First-principles data

CsP$_{2}$V (Fd-3m, no. 227) was studied in PBEsol+DMFT, where its electronic heat capacity coefficient γ equals 4.128 mJ/(mol K²).
CoRu$_{7}$ (Fm-3m, no. 225) was studied in PBEsol+DMFT, where its electronic heat capacity coefficient γ equals 24.888 mJ/(mol K²).
Within PBEsol+DMFT, a 2D form of BiNi$_{2}$S (Pmma, no. 51) (2-layer stack) is found to have an electronic heat capacity coefficient γ of 7.104 mJ/(mol K²).
Within PBEsol+DMFT, orthorhombic perovskite strontium molybdenum trioxide (SrMoO3) (Imma, no. 74) (+2.25% [100]/[001] shear strain) is found to have an electronic heat capacity coefficient γ of 6.730 mJ/(mol K²). Measurements on SrMoO3 (Imma) find a Sommerfeld coefficient of 7.9 mJ/(mol K²) (roughly, from the heat capacity, on single crystals).
Within PBEsol+DMFT, Z-phase CrNTa is found to have an electronic heat capacity coefficient γ of 2.646 mJ/(mol K²).
Within PBEsol+DMFT, 1T-niobium(IV) selenide (NbSe2) (uniaxial strain ∥ [11-20]: +2.4%) is found to have an electronic heat capacity coefficient γ of 5.175 mJ/(mol K²). As measured, unstrained NbSe2 (P63/mmc) has a Sommerfeld coefficient of 20.49 mJ/(mol K²).
GaMgRu (Pmmm, no. 47) was studied in PBEsol+DMFT, where its electronic heat capacity coefficient γ equals 4.449 mJ/(mol K²).
Within PBEsol+DMFT, Ca2Ni4AgAs3 (P-4m2) is found to have an electronic heat capacity coefficient γ of 19.24 mJ/(mol K²).
GePd$_{8}$Sn (C2/m, no. 12) was studied in PBEsol+DMFT, where its electronic heat capacity coefficient γ equals 8.24 mJ/(mol K²).
AgAu$_{2}$In$_{2}$Ni (P3m1, no. 156) was studied in PBEsol+DMFT, where its electronic heat capacity coefficient γ equals 4.746 mJ/(mol K²).
MoW$_{4}$ (P-1, no. 2) was studied in PBEsol+DMFT, where its electronic heat capacity coefficient γ equals 5.345 mJ/(mol K²).
TiNb2C2 (Immm) was studied in PBEsol+DMFT, where its electronic heat capacity coefficient γ equals 5.980 mJ/(mol K²).
The (11-20) surface of Fe (P6/mmm) (5.7 Å film) was studied in PBEsol+DMFT, where its electronic heat capacity coefficient γ equals 15.28 mJ/(mol K²).
SeTeV$_{3}$ (Cmcm, no. 63) was studied in PBEsol+DMFT, where its electronic heat capacity coefficient γ equals 16.835 mJ/(mol K²).
La2PtNiZn4 (Amm2) was studied in PBEsol+DMFT, where its electronic heat capacity coefficient γ equals 8.552 mJ/(mol K²).
C$_{2}$CoSc (P4/nmm, no. 129) was studied in PBEsol+DMFT, where its electronic heat capacity coefficient γ equals 1.596 mJ/(mol K²).
layered perovskite Sr2RuO4 (I4/mmm) was studied in PBEsol+DMFT, where its electronic heat capacity coefficient γ equals 18.522 mJ/(mol K²). Experiment gives it a Sommerfeld coefficient of 38.01 mJ/(mol K²) (K2NiF4 type).
BaFeMnP$_{2}$ (I-4m2, no. 119) was studied in PBEsol+DMFT, where its electronic heat capacity coefficient γ equals 19.360 mJ/(mol K²).
HfTiSSe2Te (Pm) (+2.25% shear strain between [001] and [010]) was studied in PBEsol+DMFT (remark: doubtful: the cells may differ in a second way, such as a distortion that only some of them made, so their differences needn't come from the stated change), where its electronic heat capacity coefficient γ equals 1.434 mJ/(mol K²).
Within PBEsol+DMFT, Co2PtNi (P4/mmm) (-0.8% biaxial strain in the (001) plane) is found to have an electronic heat capacity coefficient γ of 99.00 mJ/(mol K²).
Within PBEsol+DMFT, Hf$_{4}$MoTi (Amm2, no. 38) (under 4 GPa) is found to have an electronic heat capacity coefficient γ of 17.826 mJ/(mol K²).
Within PBEsol+DMFT, YRu2NiGa4 (R-3m) is found to have an electronic heat capacity coefficient γ of 11.104 mJ/(mol K²).
Within PBEsol+DMFT, nickel monosilicide (NiSi) (Fm-3m, no. 225) is found to have an electronic heat capacity coefficient γ of 2.816 mJ/(mol K²). As measured, NiSi (Pnma) has a Sommerfeld coefficient of 1.73 mJ/(mol K²).
Within PBEsol+DMFT, SnZrV2Se8 (P2/m) (at 1 GPa) is found to have an electronic heat capacity coefficient γ of 73.81 mJ/(mol K²).
A 2D form of cobalt monoselenide (CoSe) (180°-twisted bilayer, Se-on-Se stacking) was studied in PBEsol+DMFT, where its electronic heat capacity coefficient γ equals 6.562 mJ/(mol K²).
Within PBEsol+DMFT, Ru$_{2}$Sb$_{3}$ (R-3c, no. 167) (using the Fe$_{2}$Sb$_{3}$ cell parameters) is found to have an electronic heat capacity coefficient γ of 7.380 mJ/(mol K²).
Nb3WS6 (R3) was studied in PBEsol+DMFT, where its electronic heat capacity coefficient γ equals 19.62 mJ/(mol K²).
Within PBEsol+DMFT, CoNi$_{3}$Si$_{4}$Y$_{2}$ (P-4m2, no. 115) (under biaxial strain of +1.5% in the (100) plane, other dimensions fixed) is found to have an electronic heat capacity coefficient γ of 22.50 mJ/(mol K²).
Rh3Ni (R-3m) was studied in PBEsol+DMFT, where its electronic heat capacity coefficient γ equals 24.396 mJ/(mol K²).
MoPbSe$_{3}$Te (Pm, no. 6) was studied in PBEsol+DMFT, where its electronic heat capacity coefficient γ equals 9.084 mJ/(mol K²).
CuIO$_{6}$Sr (P-31m, no. 162) was studied in PBEsol+DMFT, where its electronic heat capacity coefficient γ equals 19.953 mJ/(mol K²).
SrCa2LaNi (P4/mmm) ((100) biaxial strain, ε = -0.75%) was studied in PBEsol+DMFT, where its electronic heat capacity coefficient γ equals 7.275 mJ/(mol K²).